Calculated properties

Within r2SCAN meta-GGA, hexagonal close-packed Mg is found to have a resistivity times mean free path along worst axis of 11.5 ×10⁻¹⁶ Ω m².
CSe2 [#60] (pressure: 2 GPa) was studied in DD-RSH-CAM, where its calculated band gap equals 2.9 eV.
Rb2CaMnBr6 [#148] was studied in r²SCAN+U+rVV10, where its quadrupole coupling size (Ca) equals 0.421 MHz, its highest NQR line (Ca) equals 0.090 MHz, its field gradient Vzz (Mn) equals 0.33 ×10²¹ V/m², its field gradient's asymmetry (Mn) equals 0.00, its quadrupole coupling size (Mn) equals 2.66 MHz and its highest NQR line (Mn) equals 0.798 MHz.
Within r2SCAN meta-GGA, Nb2PS [#187] is found to have a shear modulus of 121 GPa and a Young's modulus of 300 GPa.
Within r²SCAN+rVV10, CsLi2TlCl6 [#8] is found to have a hole mass (at 5° from the normal to the ab plane) of 2.3 m_e, a hole mass (along b) of 3.0 m_e and a hole mass (at 5° from a) of 4.3 m_e.
Within WC, Zn3SSe2 [P3m1] is found to have a formation energy of -0.7 eV per atom.
Ag2CuNiIn4 [#187] (1:1 superlattice) was studied in optB86b-vdW, where its density of states within about 0.4 eV of the Fermi level equals 0.423 states/eV per atom.
Within r²SCAN+rVV10, BaHgGeSe4 [Ama2] is found to have a density of 5.77 g/cm³, an energy above competing phases of -9 meV/atom and a cohesive energy of 3.50 eV/atom. Experiment gives it a density of 5.812 g/cm³ (orthorhombic, 153 K, calculated from lattice parameters, X-ray).
Within r2SCAN meta-GGA, CaPd4 [#87] is found to have a resistivity times mean free path along worst axis of 26.0 ×10⁻¹⁶ Ω m².
Within r2SCAN meta-GGA, Zr3Ti2Ir3 [P63/mcm] is found to have a nearest neighbours (Ti–Ti) of 2.64 Å and a nearest neighbours (Zr–Ir) of 2.74 Å.
TlPbCoCl5 [#15] was studied in r²SCAN+U+rVV10, where its Curie Weiss temperature equals -2.6 K.
Within r2SCAN meta-GGA, chalcopyrite CuGaS2 [I-42d] is found to have a volume of 19 Å³ per atom. Experiment gives CuGaS2 (I-42d) a volume of 18.75 Å³/atom (diffraction).
Within r²SCAN+rVV10, Ba2SrSnO [Imma] is found to have an interband ε2 (0.5 eV) of 11, an interband ε2 (0.75 eV) of 9.7, an interband ε2 (1 eV) of 9.4, an interband ε2 (1.25 eV) of 9.8, an interband ε2 (1.5 eV) of 10 and an interband ε2 (2 eV) of 10.
Within r2SCAN meta-GGA, Bi7Ta3O18 [#1] is found to have a gap slope with pressure of -12.5 meV/GPa, a calculated gap slope with log volume of 0.85 eV and a hydrostatic bulk modulus of 67.9 GPa.
Ba2Ga3Al4Sn [#115] was studied in r2SCAN meta-GGA, where its mean Bader charge (Ba) equals 1.19 e, its mean Bader charge (Ga) equals -1.31 e, its mean Bader charge (Al) equals 0.71 e and its mean Bader charge (Sn) equals -1.29 e.
CaSc4Sb5 [#71] was studied in r²SCAN+rVV10, where its formation energy equals -1.1 eV per atom.
FeCoP4 [#10] was studied in HSE06 hybrid DFT, where its sizes of the largest moments within atomic spheres (Fe) equals 0.77 μB and its sizes of the largest moments within atomic spheres (Co) equals 0.70 μB.
As2O3 [#4] was studied in r²SCAN+rVV10, where its calculated non-polar reference's band gap equals 3.63 eV.
Within r2SCAN meta-GGA, Ni7Ga3 [C2/m] (remark: metallic, and in good metals electrons carry most of the heat) is found to have a bulk over shear modulus of 2.49, a longitudinal sound speed of 5.74 km/s, a transverse sound speed of 2.93 km/s, a mean sound speed of 3.28 km/s, a Debye temperature of 437 K and a minimum lattice thermal conductivity of 1.3 W/(m K).
TiRhIrCu [Pmmm] was studied in r2SCAN meta-GGA, where its interband ε2 (3 eV) equals 27 and its interband ε2 (5 eV) equals 8.1.
YZr2Zn [#71] was studied in r2SCAN meta-GGA, where its field gradient Vzz (Zn) equals 1.97 ×10²¹ V/m², its field gradient's asymmetry (Zn) equals 0.53, its quadrupole coupling size (Zn) equals 5.80 MHz and its highest NQR line (Zn) equals 1.66 MHz.
DyZnPO [#166] (evaluated at temperature T = 300 K) was studied in r2SCAN meta-GGA, where its lattice thermal conductivity equals 7.8 W/(m K), its isotopically pure lattice thermal conductivity equals 8.0 W/(m K), its lattice thermal conductivity in 100 nm grains equals 4.6 W/(m K), its lattice thermal diffusivity equals 3.5 mm²/s, its isochoric heat capacity equals 2.22 MJ/(m³ K) and its heat capacity weighted anharmonic linewidth percent of frequency equals 1.7.
A substitutional La impurity at the Sr site (La_Sr) in Sr3CaO4 [#65] (4f site at (0.25, 0.25, 0.5)) was studied in r²SCAN with HSE06 band edges, where its transition level above valence band (+1/0) equals 4.79 eV and its transition level below conduction band (+1/0) equals 0.02 eV.
Sr4LaO(BO3)3 [Cm] was studied in r2SCAN meta-GGA, where its density equals 4.31 g/cm³, its energy above competing phases equals 9 meV/atom and its cohesive energy equals 6.39 eV/atom.
FeIr [P-6m2] was studied in r2SCAN meta-GGA, where its shear modulus equals 124 GPa and its Young's modulus equals 320 GPa.
C26H8Br2F14N2O4 [#2] (pressure: 1 GPa) was studied in r²SCAN+rVV10, where its volume equals 10 Å³ per atom. In the lab, C26H8Br2F14N2O4 (P-1) at ambient pressure shows a volume of 11.57 Å³/atom (100 K, diffraction).
La3PdSn2 [#62] was studied in r2SCAN meta-GGA, where its nearest neighbours (Pd–Sn) equals 2.85 Å and its nearest neighbours (La–Pd) equals 3.12 Å.
KAgBe2F6 [#15] was studied in r²SCAN with spin–orbit coupling, where its valence spin splitting equals 0.00 meV, its valence spin splitting coefficient α equals 0.00 eV Å, its conduction spin splitting equals 0.00 meV and its conduction spin splitting coefficient α equals 0.00 eV Å.
Zr4GeSi [#97] (-4.5% (100) biaxial strain) was studied in HSE06 hybrid DFT (remark: without LO-TO splitting), where its highest zone-center phonon frequency equals 359 cm⁻¹.
Zn(VO)2(PO4)2 [#43] was studied in r²SCAN+U, where its Curie Weiss temperature equals 16 K.
SrCa3Se4 [Pm-3m] was studied in an optimally tuned hybrid (PBE-based), where its tuned share of exact exchange at short range equals 39.6 % and its spread of the Wannier function that it's tuned on equals 2.41 Å².
Within r2SCAN meta-GGA, Y3Mg3PdCu2 [#189] is found to have a plasma frequency of 3.69 eV, a rms Fermi velocity of 3.47 ×10⁵ m/s, a resistivity times mean free path of 14.3 ×10⁻¹⁶ Ω m², a lowest plasma frequency of 3.15 eV, a highest plasma frequency of 4.58 eV and a resistivity times mean free path along best axis of 9.03 ×10⁻¹⁶ Ω m².